Simulation summary

* a-Y–O (40 at.% Y and 60 at.% O), yttrium-site zinc, mean over sites: HSE06 hybrid DFT (remark: this method missed its lab check; a learned potential made the glass) vertical level position in the gap measured from E_V, charge change 0 to -1 2.50 eV, E_CBM − ε_vert(0→-1) 2.72 eV
* GaKO6Se2 in Pnma: r2SCAN meta-GGA volume 14.7 Å³/atom; vs measured: volume 14.53 Å³/atom (173 K, diffraction)
* Al3CoNiPdZr3 in P-6, (11-20) surface plane, 2 Al termination above CoNiPd: r2SCAN meta-GGA electron work function 4.10 eV
* Cs4H10Mg3 in Cmce, lithium interstitial, in equilibrium with the phases into which the crystal would decompose: r²SCAN with HSE06 band edges (remark: further charges may be stable) defect formation energy at mid-gap 0.23 eV
* copper sulphate in P-1: r²SCAN+U calculated band gap 2.15 eV
* Br8Ge2PuTl in P-1: r²SCAN+rVV10 E_hull 72 meV atom⁻¹, cohesive energy 3.20 eV atom⁻¹, crystal density 5.00 g/cc, formation energy with SOC -1.003 eV atom⁻¹
* CdCu2SSe3Si in Cm, vacancy on the selenium sublattice, site 2a at 0.64 0 0.22, in the growth that favours it most: r²SCAN with HSE06 band edges defect formation energy at mid-gap 2.00 eV
* Cs2RhCl2Br4 in I4/mmm: PBEsol+DMFT maximum long-time d-shell magnetic moment in the paramagnetic phase 0.617 Bohr magnetons, maximum short-time (τ = 0) d-shell moment 1.360 Bohr magnetons